First-principles data

DFT-r2SCAN gives Ca2RhZrO6 (P21/c, monoclinic) a 50 K vibrational entropy of 8 J/(mol K), a 100 K vibrational entropy of 41 J/(mol K), a 200 K vibrational entropy of 124 J/(mol K), a 298 K vibrational entropy of 196 J/(mol K), a 600 K vibrational entropy of 350 J/(mol K) and a 1000 K vibrational entropy of 472 J/(mol K). DFT-r2SCAN predicts that MgZrCoNi (F-43m, cubic) has an energy above hull (E_hull) of 36 meV/atom, an atomisation energy per atom of 4.43 eV/atom, a DOS(EF) of 0.42 per eV per atom, a bare electronic specific heat coefficient γ of 3.96 mJ/(mol K²) and a ρ of 6.41 g cm⁻³. DFT-r2SCAN predicts that CaSnN2 (R-3m) has a 50 K vibrational entropy of 3.2 J/(mol K), a 100 K vibrational entropy of 16.0 J/(mol K), a 200 K vibrational entropy of 48.4 J/(mol K), a 298 K vibrational entropy of 77.2 J/(mol K), a 600 K vibrational entropy of 138.4 J/(mol K) and a 1000 K vibrational entropy of 187.6 J/(mol K). DFT-r2SCAN predicts that TiIr2Zn (Fm-3m, cubic) has an energy above hull (E_hull) of 0.0 meV/atom, an atomisation energy per atom of 5.90 eV/atom, a DOS(EF) of 0.08 per eV per atom, a bare electronic specific heat coefficient γ of 0.72 mJ/(mol K²), a ρ of 14.7 g cm⁻³ and a formation enthalpy with spin-orbit coupling of -0.780 eV/atom. DFT-r2SCAN gives cubic tricobalt tetraselenide (Co3Se4) an isochoric molar heat capacity at 50 K of 32.9 J/(mol K), an isochoric molar heat capacity at 100 K of 95.2 J/(mol K), an isochoric molar heat capacity at 200 K of 146.3 J/(mol K), an isochoric molar heat capacity at 298 K of 161.0 J/(mol K), an isochoric molar heat capacity at 600 K of 170.8 J/(mol K) and an isochoric molar heat capacity at 1000 K of 173.6 J/(mol K). DFT-r2SCAN gives Sc4Pt7Si2 (Pbam, orthorhombic) an energy above hull (E_hull) of 0.0 meV/atom, an atomisation energy per atom of 6.28 eV/atom, a DOS(EF) of 0.38 per eV per atom, a bare electronic specific heat coefficient γ of 11.7 mJ/(mol K²), a ρ of 12.61 g cm⁻³ and a formation enthalpy with spin-orbit coupling of -1.237 eV/atom. DFT-r2SCAN predicts that HfNi5Si (P4/mmm, tetragonal) has an energy above hull (E_hull) of 85 meV/atom, an atomisation energy per atom of 5.34 eV/atom, a DOS(EF) of 0.24 per eV per atom, a bare electronic specific heat coefficient γ of 3.92 mJ/(mol K²), a ρ of 9.56 g cm⁻³ and a formation enthalpy with spin-orbit coupling of -0.447 eV/atom. DFT-r2SCAN gives amorphous Co84Zr16 (remark: a learned potential made the glass; some cells are partly ordered) a lattice vibrational entropy at 300 K of 3.79 k_B per atom and a ZPVE of 33.5 meV/atom. DFT-r2SCAN predicts that ordered Ta0.8Nb0.2Mn (P4/mmm, tetragonal) has an energy above hull (E_hull) of 10 meV/atom, an atomisation energy per atom of 5.54 eV/atom, a DOS(EF) of 0.23 per eV per atom, a bare electronic specific heat coefficient γ of 1.10 mJ/(mol K²), a ρ of 12.82 g cm⁻³ and a formation enthalpy with spin-orbit coupling of -0.112 eV/atom. r2SCAN+U+rVV10 predicts that Cu2FeBr6 (C2/c, monoclinic) has an energy above hull (E_hull) of 84 meV/atom, a DOS(EF) of 0.27 per eV per atom, a bare electronic specific heat coefficient γ of 5.76 mJ/(mol K²) and a ρ of 4.41 g cm⁻³. DFT-r2SCAN gives amorphous W35Ni25B15P25 (remark: a learned potential made the glass) a Fermi-level density of states of 0.44 per eV per atom and a band-structure Sommerfeld coefficient γ_band of 1.2 ×10⁻⁴ k_B/K per atom. PBEsol+DMFT predicts that the (1 0 0) face of Co2Ni3Al2 (C2/m, monoclinic) (3.7 Å thin film) has a Sommerfeld coefficient γ of 155.89 mJ/(mol K²). DFT-r2SCAN gives FePd15Cu4 (P4/mmm, tetragonal) an energy above hull (E_hull) of 16 meV/atom, an atomisation energy per atom of 4.17 eV/atom, a DOS(EF) of 0.97 per eV per atom, a bare electronic specific heat coefficient γ of 45.8 mJ/(mol K²) and a ρ of 11.15 g cm⁻³. DFT-r2SCAN predicts that CrPd2Au (P4/mmm, tetragonal) has an energy above hull (E_hull) of 0.0 meV/atom, an atomisation energy per atom of 3.97 eV/atom, a DOS(EF) of 0.67 per eV per atom, a bare electronic specific heat coefficient γ of 6.28 mJ/(mol K²), a ρ of 12.38 g cm⁻³ and a formation enthalpy with spin-orbit coupling of -0.198 eV/atom. PBEsol+DMFT predicts that NiPtAl2 (P4/mmm, tetragonal) has a Sommerfeld coefficient γ of 4.244 mJ/(mol K²). DFT-r2SCAN predicts that Rh4Sn3Te (Pm, monoclinic) has an energy above hull (E_hull) of 0.0 meV/atom, an atomisation energy per atom of 4.73 eV/atom, a DOS(EF) of 0.22 per eV per atom, a bare electronic specific heat coefficient γ of 4.16 mJ/(mol K²), a ρ of 9.96 g cm⁻³ and a formation enthalpy with spin-orbit coupling of -0.492 eV/atom. r2SCAN+rVV10 predicts that amorphous Si0.92Mg0.08O1.469N0.301 (remark: a learned potential made the glass) has a lattice vibrational entropy at 300 K of 1.58 k_B per atom and a ZPVE of 104 meV/atom. PBEsol+DMFT predicts that NbPtGe (P-6m2, hexagonal) has a Sommerfeld coefficient γ of 5.709 mJ/(mol K²). DFT-r2SCAN gives CaLaMg2 (P4/mmm, tetragonal) an energy above hull (E_hull) of 28 meV/atom, an atomisation energy per atom of 2.45 eV/atom, a DOS(EF) of 0.92 per eV per atom, a bare electronic specific heat coefficient γ of 8.64 mJ/(mol K²) and a ρ of 2.98 g cm⁻³. DFT-r2SCAN gives BaB2C2 (I4/mcm, tetragonal) a 50 K vibrational entropy of 7.5 J/(mol K), a 100 K vibrational entropy of 22.5 J/(mol K), a 200 K vibrational entropy of 50.5 J/(mol K), a 298 K vibrational entropy of 75.0 J/(mol K), a 600 K vibrational entropy of 136.5 J/(mol K) and a 1000 K vibrational entropy of 193.0 J/(mol K). PBEsol+DMFT predicts that δ-Al3Ni2 has a Sommerfeld coefficient γ of 3.360 mJ/(mol K²). Experiment gives RuO2 (P42/mnm) a Sommerfeld coefficient of 5.13 mJ/(mol K²) (from 1.1 to 10 K, from the heat capacity, on a single crystal). PBEsol+DMFT predicts that ruthenium oxide (RuO2) (P42/mnm, tetragonal) has a Sommerfeld coefficient γ of 14.076 mJ/(mol K²). r2SCAN+rVV10 gives amorphous Hf70Nb30 oxide (remark: a learned potential made the glass) a lattice vibrational entropy at 300 K of 2.37 k_B per atom and a ZPVE of 69.6 meV/atom. DFT-r2SCAN gives YCuZn3 (Cmcm, orthorhombic) an energy above hull (E_hull) of 54 meV/atom, an atomisation energy per atom of 2.80 eV/atom, a DOS(EF) of 0.51 per eV per atom, a bare electronic specific heat coefficient γ of 6.05 mJ/(mol K²) and a ρ of 6.74 g cm⁻³. PET-OMAD-S (machine-learned potential) gives AuBS2 (P21, monoclinic) a wavenumber of the lowest-lying optical phonon at the Brillouin zone centre (negative if imaginary) of 52.26 cm-1, a mean linear expansion coefficient α at 300 K of 7.138 ppm/°C, a Grüneisen coefficient at a temperature of 300 K of 0.680, a heat capacity at 300 K under constant pressure of 80.80 J/(mol K) and an entropy at 298.15 K of 107.76 J/(mol K). PBEsol+DMFT gives the (10-10) face of Co5Al (P-62m, hexagonal) (11.2 Å thin film) a Sommerfeld coefficient γ of 111.42 mJ/(mol K²). PBEsol+DMFT predicts that MnCoAs4 (P2/m, monoclinic) has a Sommerfeld coefficient γ of 20.796 mJ/(mol K²). PBEsol+DMFT gives La4CuO7 (C2/m, monoclinic) (-0.8% [100] uniaxial strain) a Sommerfeld coefficient γ of 2.50 mJ/(mol K²). PBEsol+DMFT gives IrCoAl2 (P4/mmm, tetragonal) (lattice fixed to that of IrCoGa2) a Sommerfeld coefficient γ of 5.692 mJ/(mol K²). DFT-r2SCAN gives copper chromium diselenide (CuCrSe2) (R3m, rhombohedral) a 50 K vibrational entropy of 15.2 J/(mol K), a 100 K vibrational entropy of 48.0 J/(mol K), a 200 K vibrational entropy of 101.6 J/(mol K), a 298 K vibrational entropy of 138.0 J/(mol K), a 600 K vibrational entropy of 205.6 J/(mol K) and a 1000 K vibrational entropy of 256.4 J/(mol K). PBEsol+DMFT predicts that Zr3NiO (Cmcm, orthorhombic) has a Sommerfeld coefficient γ of 8.710 mJ/(mol K²). DFT-r2SCAN predicts that Cu6Sn5 with 5 of 12 Cu atoms replaced by Au and 2 of 10 Sn atoms by Sb has a reaction volume change ΔV/V0 (elements → compound) of -3.85 %, a ΔfH of -0.0677 eV/atom and an energy above competing phases of 0.0375 eV/atom.